AgCd₃Zr₃F₂₀ in P6₃/m, No. 176 / r2SCAN / total magnetic moment per atom 0.00 μB/atom
TiSb₂ in I4/mcm, No. 140, isolated Mn impurity / r2SCAN (remark: it replaces Ti) / enthalpy of solution at saturation 0.74 eV / solute misfit volume 2.3 Å³ per solute atom / solute magnetic moment 3.9 Bohr magnetons
tellurite (TeO₂) / r²SCAN+rVV10 (remark: without LO-TO splitting) / highest optical phonon frequency at Γ 755 1/cm [measured: TeO2 (alpha-TeO2 tetragonal, P41212): highest zone-centre phonon 784 cm⁻¹ (single crystal, polarized Raman)]
Sr2PdUO6 in C2/m / r2SCAN / average electron effective mass 2.40 m_e
HfCo₂Sn₂ in Pmmn, No. 59 / r2SCAN / electric field gradient (EFG) V_zz at hafnium nuclei 15.6 ×10²¹ V/m² / (V_xx − V_yy)/V_zz at the Hf site 0.95 / Hf quadrupolar coupling constant C_Q (absolute value) 1268 MHz / Hf NQR frequency ν_NQR (highest line) 245 MHz
NaRhZrO₄ in Imma, No. 74, Zr_Rh center, in the growth regime where the defect forms most readily / r²SCAN with HSE06 band edges / defect formation energy ΔH_D,q (q = +1, E_F = E_V) -1.10 eV / defect formation energy ΔH_D,q (q = 0, E_F = E_V) 0.85 eV / defect formation energy ΔH_D,q (q = -1, E_F = E_V) 3.09 eV
RbK5Cl6 in C2/m / r²SCAN+rVV10 / m_h* (∥ b) 3.6 m_e / hole effective mass along [101] 3.7 m_e / hole effective mass along [101̄] 3.9 m_e
β-Si₃N₄ (112̄0) surface in P6₃/m, No. 176 / r2SCAN / surface energy per unit area 2.16 J/m^2 [measured: Si3N4 (phase not stated): mean surface energy 1.8 J/m² (clean powder surface)]
ordered Hf₀.₆Ti₀.₄Se₁.₈Te₀.₂ in P3m1, No. 156, -4.5% uniaxial deformation along [112̄0], cell otherwise fixed / rev-vdW-DF2 (remark: doubtful: the average over energy may be far from the value at the Fermi level itself, and can even change the other way) / electronic density of states near the Fermi level (within about 0.4 eV) 0.286 states/eV per atom
KAmBr₃ in Cmcm, No. 63 / r²SCAN+rVV10 shifted to the HSE06 gap / refractive index n_a at 589 nm 2.36 / refractive index n along [010] at λ = 589 nm 1.93 / refractive index at 589 nm for light polarized along c 1.97
ordered Nb₂Ge₀.₅Si₀.₅C in P6̄m2, No. 187 / r2SCAN / elastic shear modulus 111 GPa / tensile modulus 284 GPa / ν 0.27 / crystallographic density D_x 7.28 g/cc / incompressibility K 210 GPa / A^U 0.98
Rb₂LiPO₄ in Cmc2₁, No. 36 / r2SCAN / Bader partial charge averaged over Rb sites 0.87 e / Bader partial charge averaged over Li sites 0.89 e / Bader partial charge averaged over P sites 3.84 e / Bader partial charge averaged over O sites -1.62 e